DFT results

Within DFT-r2SCAN, Al(TeO$_3$)F (space group #14) is found to have a constant-volume heat capacity at 50 K of 13.2 J/(mol K), a constant-volume heat capacity at 100 K of 40.2 J/(mol K), a constant-volume heat capacity at 200 K of 84.0 J/(mol K), a constant-volume heat capacity at 298 K of 109.2 J/(mol K), a constant-volume heat capacity at 600 K of 136.8 J/(mol K) and a constant-volume heat capacity at 1000 K of 144.6 J/(mol K). Within PBEsol+DMFT, FeNiP (space group #189) (under +3.6% shear between [11$\bar{2}$0] and [0001]) is found to have an electronic specific heat coefficient of 33.51 mJ/(mol K²). Within DFT-r2SCAN, Ba2Co2Ge2C (space group P-1) is found to have a formation energy relative to the convex hull of 120 meV/atom, a crystal binding energy relative to isolated atoms of 4.42 eV atom⁻¹, a D(E$_F$) of 0.46 per eV per atom, a γ$_{bare}$ of 7.63 mJ/(mol K²) and a density of 6.02 g/cm^3. Within PBEsol+DMFT, YCoGe2 (space group Cmcm) is found to have an electronic specific heat coefficient of 4.928 mJ/(mol K²). calcite-type InBO$_3$ was studied in DFT-r2SCAN, where its constant-volume heat capacity at 50 K equals 10.0 J/(mol K), its constant-volume heat capacity at 100 K equals 31.0 J/(mol K), its constant-volume heat capacity at 200 K equals 61.0 J/(mol K), its constant-volume heat capacity at 298 K equals 79.0 J/(mol K), its constant-volume heat capacity at 600 K equals 105.5 J/(mol K) and its constant-volume heat capacity at 1000 K equals 116.5 J/(mol K). TiW2 (space group Fmmm) was studied in DFT-r2SCAN, where its formation energy relative to the convex hull equals 64 meV/atom, its crystal binding energy relative to isolated atoms equals 6.88 eV atom⁻¹, its D(E$_F$) equals 0.84 per eV per atom, its γ$_{bare}$ equals 5.94 mJ/(mol K²), its density equals 14.38 g/cm^3 and its formation enthalpy with spin-orbit coupling equals 0.002 eV atom⁻¹. Within PBEsol+DMFT, the (10-10) surface of VSn (space group P6/mmm) (12.5 Å film) is found to have an electronic specific heat coefficient of 5.818 mJ/(mol K²). Within PBEsol+DMFT, the (100) surface of La4CoBi2 (space group I4/mmm) (5.0 Å film) is found to have an electronic specific heat coefficient of 11.018 mJ/(mol K²). Within PBEsol+DMFT, La$_4$CoSb$_2$ (space group #65) is found to have an electronic specific heat coefficient of 12.348 mJ/(mol K²). Within PBEsol+DMFT, VWZr2C4 (space group R-3m) (on the lattice of VWTi2C4) is found to have an electronic specific heat coefficient of 6.936 mJ/(mol K²). SrZrNbIr$_2$ (space group #119) was studied in DFT-r2SCAN, where its formation energy relative to the convex hull equals 14 meV/atom, its crystal binding energy relative to isolated atoms equals 6.25 eV atom⁻¹, its D(E$_F$) equals 0.55 per eV per atom, its γ$_{bare}$ equals 6.50 mJ/(mol K²), its density equals 9.86 g/cm^3 and its formation enthalpy with spin-orbit coupling equals -0.621 eV atom⁻¹. Ba$_5$In$_2$Sb$_6$ (space group #55) was studied in r2SCAN, harmonic, where its r2SCAN vibrational entropy at 298 K equals 632 J/(mol K), its highest optical phonon frequency at the Gamma point calculated with r2SCAN without LO/TO splitting equals 170 cm⁻¹, its softest unstable phonon frequency calculated with the r2SCAN functional (negative, or 0 if there is none) equals 0 cm⁻¹, its min ω$_{opt}$(Γ) (r2SCAN, < 0 if imaginary) equals 32 cm⁻¹, its r²SCAN mean phonon frequency equals 88 cm⁻¹ and its zero-point vibrational energy (ZPVE) from the r2SCAN meta-GGA equals 16.4 meV/atom. diopside (CaMgSi2O6) (space group C2/c) was studied in DFT-r2SCAN, where its constant-volume heat capacity at 50 K equals 13 J/(mol K), its constant-volume heat capacity at 100 K equals 53 J/(mol K), its constant-volume heat capacity at 200 K equals 123 J/(mol K), its constant-volume heat capacity at 298 K equals 165 J/(mol K), its constant-volume heat capacity at 600 K equals 218 J/(mol K) and its constant-volume heat capacity at 1000 K equals 237 J/(mol K). Experimentally, CaMgSi2O6 (C2/c) has a heat capacity of 175 J/(mol K) (diopside, 273 to 373 K, mean over range). Within PBEsol+DMFT, the (001) surface of NiGe (space group P4/nmm) (19.2 Å film) is found to have an electronic specific heat coefficient of 3.554 mJ/(mol K²). Ti$_3$MoAs$_4$ (space group #164) was studied in DFT-r2SCAN, where its formation energy relative to the convex hull equals 67 meV/atom, its crystal binding energy relative to isolated atoms equals 4.70 eV atom⁻¹, its D(E$_F$) equals 0.52 per eV per atom, its γ$_{bare}$ equals 9.84 mJ/(mol K²) and its density equals 6.48 g/cm^3. Within DFT-r2SCAN, a-FeCoBP (atomic ratio Fe:Co:B:P = 67:18:8:7) (remark: a learned potential made the glass) is found to have a vibrational entropy (300 K) of 3.32 k_B per atom and a vibrational zero-point energy of 42.7 meV/atom. Ag$_4$CuCl$_8$ (space group #12) was studied in r2SCAN+rVV10, where its formation energy relative to the convex hull equals 48 meV/atom, its crystal binding energy relative to isolated atoms equals 2.73 eV atom⁻¹, its D(E$_F$) equals 0.45 per eV per atom, its γ$_{bare}$ equals 13.9 mJ/(mol K²) and its density equals 4.41 g/cm^3. Hf$_2$Ni$_3$Ag (space group #99) was studied in DFT-r2SCAN, where its formation energy relative to the convex hull equals 105 meV/atom, its crystal binding energy relative to isolated atoms equals 5.24 eV atom⁻¹, its D(E$_F$) equals 0.39 per eV per atom, its γ$_{bare}$ equals 5.46 mJ/(mol K²), its density equals 11.8 g/cm^3 and its formation enthalpy with spin-orbit coupling equals -0.318 eV atom⁻¹. Within PBEsol+DMFT at 600 K with a fixed double counting, La12Co6Pb (space group Im-3) is found to have a magnetic-ion share of the DMFT DOS at the gap edge where that share is smaller (0 if gapless or if a wide band sets the gap) of 0.00 % and an electronic heat capacity coefficient by DMFT of 25.7 mJ/(mol K²). Within r2SCAN+U, MnAlO$_4$ (space group #109) is found to have a formation energy relative to the convex hull of 125 meV/atom, a D(E$_F$) of 0.32 per eV per atom, a γ$_{bare}$ of 4.44 mJ/(mol K²) and a density of 4.42 g/cm^3. Within DFT-r2SCAN, BaPd8As4 (space group I4/m) is found to have a formation energy relative to the convex hull of 14 meV/atom, a crystal binding energy relative to isolated atoms of 4.13 eV atom⁻¹, a D(E$_F$) of 0.41 per eV per atom, a γ$_{bare}$ of 12.6 mJ/(mol K²) and a density of 8.80 g/cm^3. LaCuAlSi2 (space group I-4m2) was studied in DFT-r2SCAN, where its formation energy relative to the convex hull equals 60 meV/atom, its crystal binding energy relative to isolated atoms equals 4.66 eV atom⁻¹, its D(E$_F$) equals 0.40 per eV per atom, its γ$_{bare}$ equals 4.70 mJ/(mol K²) and its density equals 5.23 g/cm^3. melt-quenched amorphous Hf$_{22.9}$Lu$_{6.2}$Ta$_{3.1}$La$_{2.1}$O$_{65.8}$ was studied in r2SCAN+rVV10 (remark: a learned potential made the glass), where its vibrational entropy (300 K) equals 2.55 k_B per atom and its vibrational zero-point energy equals 65.4 meV/atom. Within DFT-r2SCAN, CuCr$_4$GeS$_8$ (space group #216) is found to have a vibrational entropy at 50 K of 21 J/(mol K), a vibrational entropy at 100 K of 85 J/(mol K), a vibrational entropy at 200 K of 235 J/(mol K), a vibrational entropy at 298 K of 351 J/(mol K), a vibrational entropy at 600 K of 580 J/(mol K) and a vibrational entropy at 1000 K of 755 J/(mol K). Within r2SCAN+rVV10, Cs₂Pa₂USe₆ (cesium protactinium uranium selenide) (space group No. 12) is found to have a formation energy relative to the convex hull of 28 meV/atom, a crystal binding energy relative to isolated atoms of 5.01 eV atom⁻¹, a D(E$_F$) of 0.27 per eV per atom, a γ$_{bare}$ of 6.9 mJ/(mol K²), a density of 6.05 g/cm^3 and a formation enthalpy with spin-orbit coupling of -1.594 eV atom⁻¹. Nd$_3$Ru$_2$Ge$_2$ (space group #57) was studied in DFT-r2SCAN, where its formation energy relative to the convex hull equals 0.0 meV/atom, its D(E$_F$) equals 0.35 per eV per atom, its γ$_{bare}$ equals 5.74 mJ/(mol K²) and its density equals 8.34 g/cm^3. Zr2Ir3Ge (space group R-3m) was studied in DFT-r2SCAN, where its formation energy relative to the convex hull equals 92 meV/atom, its crystal binding energy relative to isolated atoms equals 6.93 eV atom⁻¹, its D(E$_F$) equals 0.46 per eV per atom, its γ$_{bare}$ equals 6.54 mJ/(mol K²), its density equals 13.88 g/cm^3 and its formation enthalpy with spin-orbit coupling equals -0.821 eV atom⁻¹. SrAcCu$_2$F$_8$ (space group #82) was studied in DFT-r2SCAN, where its formation energy relative to the convex hull equals 117 meV/atom, its crystal binding energy relative to isolated atoms equals 4.84 eV atom⁻¹, its D(E$_F$) equals 0.85 per eV per atom, its γ$_{bare}$ equals 24.1 mJ/(mol K²), its density equals 5.37 g/cm^3 and its formation enthalpy with spin-orbit coupling equals -3.164 eV atom⁻¹. Within DFT-r2SCAN, Gd$_5$In$_3$O (space group #140) is found to have a constant-volume heat capacity at 50 K of 116.1 J/(mol K), a constant-volume heat capacity at 100 K of 174.6 J/(mol K), a constant-volume heat capacity at 200 K of 206.1 J/(mol K), a constant-volume heat capacity at 298 K of 215.1 J/(mol K), a constant-volume heat capacity at 600 K of 222.3 J/(mol K) and a constant-volume heat capacity at 1000 K of 223.2 J/(mol K). SrCuIn$_3$ (space group #107) was studied in DFT-r2SCAN, where its formation energy relative to the convex hull equals 12 meV/atom, its crystal binding energy relative to isolated atoms equals 2.97 eV atom⁻¹, its D(E$_F$) equals 0.36 per eV per atom, its γ$_{bare}$ equals 4.30 mJ/(mol K²) and its density equals 6.61 g/cm^3. Within DFT-r2SCAN, C14 Laves phase NbFe2 (space group P63/mmc) is found to have a formation energy relative to the convex hull of 3 meV/atom, a crystal binding energy relative to isolated atoms of 5.28 eV atom⁻¹, a D(E$_F$) of 0.88 per eV per atom, a γ$_{bare}$ of 6.24 mJ/(mol K²) and a density of 8.25 g/cm^3. Within PET-OMAD-S (machine-learned potential), GaN (space group #136) is found to have a lowest zone-centre optic mode frequency (negative when imaginary) of 77.08 cm⁻¹, a mean linear thermal expansivity at 300 K of 4.096 ×10⁻⁶ K⁻¹, an average Grüneisen parameter at 300 K of 0.819, a heat capacity at constant pressure (300 K) of 36.18 J/(mol K) and an entropy at 298.15 K of 34.40 J/(mol K). When GaN (P63mc) is measured, the heat capacity is 36 J/(mol K) and the standard entropy is 36.5 J/(mol K) (powder, 298 K, heat-capacity calorimetry). When GaN (hexagonal, P63mc) is measured, the linear thermal expansion coefficient is 5.59 10⁻⁶/K.